{"formula": "monoclinic ScNbO4(110) with an orthorhombic CrB(010) overlayer", "xc": "r2SCAN+rVV10", "remark": "this method failed a lab check: work of separation", "work of separation (WoS) [J/m²]": 2.31}
{"formula": "Cu5AlP", "sg": "P4/mmm, tetragonal", "xc": "DFT (r2SCAN)", "cell volume per atom [Å^3/atom]": 12.7}
{"formula": "PtCuZn4", "sg": "C2/m, monoclinic", "xc": "DFT (r2SCAN)", "interband ε2 at 3 eV": 11, "interband ε2 at 5 eV": 7.3}
{"formula": "Mn3NiAl4", "sg": "P4/mmm, tetragonal", "xc": "DFT (r2SCAN)", "ρλ along the worst axis [×10⁻¹⁶ Ω m²]": 16.7, "transport spin polarisation [%]": -4}
{"formula": "amorphous Si0.3636N0.1818O0.4545", "case": "oxygen-on-nitrogen antisite, site-averaged", "xc": "hybrid DFT (HSE06)", "remark": "this method failed its lab check in oxides; a learned potential made the glass; HSE06 spreads holes too much in silica; only 2 of 6 sites gave a value", "effective U for charge state 0 [eV]": 0.66}
{"formula": "Cs3Fe2S4", "sg": "Pnma, orthorhombic", "case": "calculated at 300 K", "xc": "r2SCAN+rVV10", "frequency at 50% cumulative lattice thermal conductivity for 100 nm grains [cm^-1]": 46, "frequency at 90% cumulative lattice thermal conductivity for 100 nm grains [cm^-1]": 167}
{"formula": "Y2NiIr", "sg": "Amm2, orthorhombic", "xc": "DFT (r2SCAN)", "colour parameter L*": 81, "CIELAB a* (+ red, − green)": 0.00, "CIE 1976 b* coordinate": 2, "CIELAB chroma": 2}
{"formula": "cubic InAs(110) with a Co2Si-type Ni2Ge(001) overlayer", "xc": "r2SCAN+rVV10", "remark": "this method failed a lab check: work of separation", "work of separation (WoS) [J/m²]": 2.15}
{"formula": "Mg5Sn2Si2", "sg": "Cmce, orthorhombic", "xc": "hybrid DFT (HSE06)", "calculated electronic band gap Eg with SOC included [eV]": 0.00}
{"formula": "Hf2ZrGeO8", "sg": "I-42m, tetragonal", "case": "holes", "xc": "HSE06 + spin-orbit coupling", "Seebeck coefficient at 600 K and a carrier concentration of 1e+18 cm⁻³ [uV/K]": 808, "Seebeck coefficient at 600 K and a carrier concentration of 1e+19 cm⁻³ [uV/K]": 610, "Seebeck coefficient at 600 K and a carrier concentration of 1e+20 cm⁻³ [uV/K]": 413, "Seebeck coefficient at 600 K and a carrier concentration of 1e+21 cm⁻³ [uV/K]": 227}
{"formula": "Y4N2S3", "sg": "Pnnm", "xc": "hybrid DFT (HSE06)", "calculated bandgap energy [eV]": 2.12}
{"formula": "C8H14N4O", "sg": "P-1, triclinic", "xc": "r2SCAN+rVV10", "E_hull [meV per atom]": 202, "cohesive energy (E_coh) [eV per atom]": 4.45, "calculated density [g/cc]": 1.34}
{"formula": "CsCaTiF6", "sg": "C2/m, monoclinic", "xc": "r2SCAN+U", "density of states effective mass for electrons [mₑ]": 16, "NC (300 K) [per cm³]": 1.6e+21, "energy distance to the next-lowest conduction band with the same spin orientation [eV]": 0.00, "energy distance to the bottom of the conduction band of opposite spin [eV]": 0.60, "mh* [mₑ]": 35, "effective hole mass for density of states calculations [mₑ]": 13}
{"formula": "NaTl-type LiZn", "sg": "Fd-3m", "expt.": "volume = 15.14 Å³/atom (diffraction)", "xc": "DFT (r2SCAN)", "cell volume per atom [Å^3/atom]": 14.2}
{"formula": "NaBaHgBi", "sg": "F-43m, cubic", "xc": "PET-MAD-S 1.6 (machine-learned potential)", "isotropic shear modulus μ (Hill approximation) [GPa]": 5.89, "Hill Young's modulus EH [GPa]": 16.28, "elastic stiffness constant C11 [GPa]": 45.75, "elastic stiffness constant C12 [GPa]": 11.95, "elastic stiffness constant C44 [GPa]": 2.36, "Poisson's ratio (Voigt–Reuss–Hill average)": 0.383}
{"formula": "Sr7PtGa16Te16Se16(101) surface", "sg": "P2, monoclinic", "xc": "DFT (r2SCAN)", "surface energy γ [J/m²]": 0.24}
{"formula": "KMnVS3", "sg": "Cmcm, orthorhombic", "xc": "r2SCAN shifted to the HSE06 gap", "calculated excess of the optical onset over the energy gap [eV]": 0.00, "direct absorption onset at α = 10 μm⁻¹ [eV]": 1.27, "ideal solar conversion efficiency of a 0.5 micron thick PV cell without phonon-assisted absorption [%]": 32.9}
{"formula": "iron(II) hydrazinium sulfate", "sg": "P-1, triclinic", "xc": "r2SCAN+U+rVV10", "single-crystal elastic constant C24 [GPa]": -5.1, "single-crystal elastic constant C25 [GPa]": 2.5, "single-crystal elastic constant C26 [GPa]": 4.5, "single-crystal elastic constant C34 [GPa]": -6.0, "single-crystal elastic constant C35 [GPa]": 1.0, "single-crystal elastic constant C36 [GPa]": -4.1}
{"formula": "Ca3Pd5Zn2", "sg": "P4/mbm, tetragonal", "xc": "DFT (r2SCAN)", "reflectivity at 450 nm [%]": 57, "reflectivity at 550 nm [%]": 60, "reflectivity at 633 nm [%]": 58, "reflectivity at 650 nm [%]": 57}
{"formula": "EuGa2Se4", "sg": "Fddd, orthorhombic", "xc": "rev-vdW-DF2", "remark": "in its own antiferromagnetic order", "net magnetization [μB per atom]": 0.00}
{"formula": "YAgTeSe", "sg": "P21", "case": "at 300 K", "xc": "r2SCAN+rVV10", "phonon thermal conductivity (κph) [W/m·K]": 1.0, "kL (no isotope scattering) [W/m·K]": 1.0, "lattice thermal conductivity at a crystallite size of 100 nm [W/m·K]": 0.78, "lattice heat diffusivity [mm²/s]": 0.68, "constant-volume volumetric heat capacity ρc_v [MJ/(m³ K)]": 1.51, "specific-heat-weighted anharmonic phonon linewidth in percent of frequency": 5.0}
{"formula": "Ca2ZnWN4", "sg": "Pmn2_1, orthorhombic", "xc": "DFT (r2SCAN)", "density of states effective mass for electrons [mₑ]": 3.1, "NC (300 K) [per cm³]": 1.3e+20, "energy separation to the next conduction band [eV]": 0.52, "mh* [mₑ]": 5.2, "effective hole mass for density of states calculations [mₑ]": 7.6, "effective valence band density of states (300 K) [per cm³]": 5.2e+20}
{"formula": "C8H17Cl4N3O4Sn", "sg": "Ima2, orthorhombic", "xc": "r2SCAN+rVV10", "density of states effective mass for electrons [mₑ]": 6.0, "NC (300 K) [per cm³]": 3.7e+20, "energy separation to the next conduction band [eV]": 0.00, "mh* [mₑ]": 23, "effective hole mass for density of states calculations [mₑ]": 15, "effective valence band density of states (300 K) [per cm³]": 1.4e+21}
{"formula": "Cs2K2OAt2", "sg": "I4/mmm", "xc": "DFT-PBEsol", "remark": "doubtful", "average high-frequency dielectric constant": 3.428, "static refractive index n(0) averaged over directions": 1.851}